Calculated properties

tetragonal NdPtSi [I41md]; r2SCAN; L* (CIELAB colour) 75; CIELAB red-green coordinate a* 1; b* 16; CIELAB chroma C* 16
hexagonal Ti2NiPdGa2 [P-6m2], at 12 GPa; MACE-MPA-0 (machine-learned potential); minimum optical phonon frequency ω_min at the Γ point (imaginary modes negative) 75.40 1/cm
C9H7N5 [P-1]; r2SCAN+rVV10; modulus of rigidity (G) 5.1 GPa; Young's modulus (Y) 13.5 GPa; Poisson's ratio ν 0.33; crystal density 1.49 g cm⁻³; bulk modulus B 12.7 GPa; universal anisotropy index (5G_V/GR + KV/KR − 6) 3.5
SrNi4O8 [R-3m]; r2SCAN+U; dω/dP of the highest-frequency phonon 2.7 cm-1/GPa; Gruneisen parameter of the highest phonon mode 0.40; lowest Grüneisen parameter among modes from 50 cm-1 upward -0.09; bulk modulus of elasticity 97 GPa
K2LiPO4 [C2/m]; r2SCAN with spin–orbit coupling; spin splitting of the valence band 0.00 meV; k-linear spin-splitting coefficient of the valence band 0.00 eV Å; SOC-induced conduction-band spin splitting 0.00 meV; coefficient α of the linear-in-k spin splitting in the conduction band 0.00 eV Å
tetragonal Ca5MgZn2 [I4/mcm]; r2SCAN; L* (CIELAB colour) 91; CIELAB red-green coordinate a* 0.00; b* 1; CIELAB chroma C* 1
orthorhombic diindium trisulfide [Imm2]; AFQMC on the volume (with the RPA's size correction and r2SCAN+rVV10's curve); B0 (AFQMC) 28.9 GPa; AFQMC equilibrium volume 25.61 A^3/atom [lab value: In2S3 (I41/amd): bulk modulus = 57 GPa (powder, 300 K, synchrotron X-ray diffraction in a diamond anvil cell); In2S3 (R-3c): volume = 21.83 Å³/atom (diffraction)]
monoclinic Tb2Cu(SO4)2(OH)4 [P21/c]; r2SCAN+U; number of electrons in occupied 5d states per Tb atom 1.1; Tb 5d-band center vs. VBM (occupied states) -4.23 eV; number of electrons in occupied 3d states per Cu atom 9.2; Cu 3d-band center vs. VBM (occupied states) -3.06 eV; number of electrons in occupied 1s states per H atom 0.3; H 1s-band center vs. VBM (occupied states) -5.91 eV
monoclinic Ho5Re2O12 [C2/m]; r2SCAN; elastic stiffness constant C46 11.5 GPa
cubic copper tantalum selenide (110) with a cubic sodium chloride (100) overlayer, fit 3; r2SCAN+rVV10; work of separation per unit area 0.382 J m⁻²; shortest interatomic distance across the interface 2.27 angstrom; interface dipole Δ -1.29 eV
RbC4N5 [P21/c]; r2SCAN; calculated minimum direct band gap 4.15 eV
monoclinic Ca7Ge2NbN9 [P21/m]; r2SCAN; modulus of rigidity (G) 60.2 GPa; Young's modulus (Y) 150 GPa; Poisson's ratio ν 0.25; crystal density 3.87 g cm⁻³; bulk modulus B 98.2 GPa; universal anisotropy index (5G_V/GR + KV/KR − 6) 0.38
cubic Mg6ZrS8 [Fm-3m], valence-band holes; r2SCAN with spin–orbit coupling; (S²σ/τ)_max at room temperature 18 ×10¹⁰ W/(m K² s); (S²σ/τ)_max at T = 600 K 46 ×10¹⁰ W/(m K² s); (S²σ/τ)_max at T = 900 K 65 ×10¹⁰ W/(m K² s)
K2Fe(SO4)2·2H2O [P-1]; r2SCAN+U; maximum phonon frequency 3656 1/cm; highest zone-center longitudinal optical phonon frequency 3656 1/cm; ⟨ωph⟩ 705 1/cm; Debye temperature from the mean phonon frequency 1353 K; width of the largest phonon bandgap 1766 1/cm; ZPE 131.2 meV per atom
orthorhombic Ga5P3Te2S [Pmm2]; r2SCAN (remark: without LO-TO splitting); top zone-centre optical mode 383 1/cm
tetragonal cuprous aluminum tetrabromide [P-42c]; r2SCAN; crystal density 3.87 g cm⁻³; formation energy with respect to competing phases -28 meV per atom; cohesive energy 3.12 eV/atom
orthorhombic Cu2HgTe2 [Pmmn]; SG4 (remark: doubtful); average DOS within approximately ±0.2 eV of the Fermi level 0.365 states/eV per atom
monoclinic K3Nd2YSe6 [C2/m]; r2SCAN+rVV10; volume 30 A^3/atom
tetragonal CrGaAl [P42/mmc]; r2SCAN; total magnetic moment per atom 0.0 μB/atom
D019 WCo3, +3% biaxial strain in the (10-10) plane, other dimensions held; r2SCAN; minimum optical phonon frequency ω_min at the Γ point (imaginary modes negative) 79.75 1/cm
trigonal AgTaS3 [P31]; r2SCAN; total magnetic moment per atom 0.0 μB/atom
monoclinic K3Al2As3 [P21/m]; r2SCAN+rVV10 shifted to the HSE06 gap; refractive index (589 nm, nearly ⊥ bc plane) 2.77; RI at 589 nm (8° from the c axis) 2.99; nb(589 nm) 3.08
cubic MgAuGe [F-43m]; r2SCAN; bulk modulus B0 83 GPa
monoclinic Cu8Fe2O5(PO4)4 [C2]; r2SCAN+U and HSE06 (remark: signs depend on the cell's orientation); piezoelectric coefficient d34 -1.1 pC/N; piezoelectric coefficient d36 0.2 pC/N
triclinic U2I6Br [P1]; r2SCAN+U; magnetic moment at the Br site -0.05 μB
(13-1)-oriented monoclinic chromium tetraphosphide surface [C2/c], outermost layer P, subsurface 2 P; r2SCAN; local moment on the chromium atoms nearest the surface 2.35 μB
alpha-strontium carbodiimide; HSE06; ε∞ 2.96; index of refraction 1.72; Δn 0.301; optical reflectivity at photon energies below Eg 0.070; electronic polarisability 6.30 Å³ per formula unit
orthorhombic Sr5ZnIn2 [Pbam]; r2SCAN; partial DOS of Sr 4d states at EF per eV and Sr atom 0.18; partial DOS of Zn 3d states at EF per eV and Zn atom 0.002; partial DOS of In 5s states at EF per eV and In atom 0.010; partial DOS of In 5p states at EF per eV and In atom 0.31
cubic PdNiSb [F-43m], on the lattice of AuNiSb; r2SCAN; total magnetic moment per atom 0.0 μB/atom
cubic MgPtBi [F-43m]; r2SCAN; volume 23 A^3/atom
film of cubic manganese(II) oxide (100) on tetragonal silver aluminum selenide (101); r2SCAN+rVV10 with HSE06 band edges; band offset VBM(film) − VBM(substrate) -0.63 eV; band offset CBM(film) − CBM(substrate) 0.07 eV
ludwigite-type MgFe2O2(BO3); r2SCAN+U; bulk modulus B0 173 GPa